Simulation summary

- AgCuMgSiTe4 (I-4): PET-OMat-S (machine-learned potential) V/N 30 Å3/atom
- CoAu4Ni2Cu (P4mm): r2SCAN meta-GGA (remark: doubtful) V/N 14 Å3/atom
- CaZnOSe (P63mc): r2SCAN meta-GGA V/N 19 Å3/atom
- Hg2Be5S7 (I-4m2): HSE06 hybrid DFT V/N 17 Å3/atom
- Y3ZrRh4 (P4/mmm), -2% biaxial strain in the (001) plane: PET-OMAD-S (machine-learned potential) V/N 18 Å3/atom
- TiPdAu6 (C2/m): r2SCAN meta-GGA V/N 17 Å3/atom
- PbGe3 (R3m): r2SCAN meta-GGA V/N 27 Å3/atom
- Sr4TeSe3 (R-3m): r2SCAN meta-GGA V/N 32 Å3/atom
- Hf4PdCu (P4/mmm): r2SCAN meta-GGA V/N 19 Å3/atom
- Hf4CO (I41md): r2SCAN meta-GGA V/N 16 Å3/atom
- Y2Sc2InN5 (R3m): PET-OMat-S (machine-learned potential) V/N 13 Å3/atom
- C12H12S4 (P21/c), pressure: 6 GPa: r2SCAN+D3(BJ) V/N 8 Å3/atom; vs measured: C12H12S4 (P21/c) at ambient pressure: volume 10.66 Å³/atom (296 K, diffraction)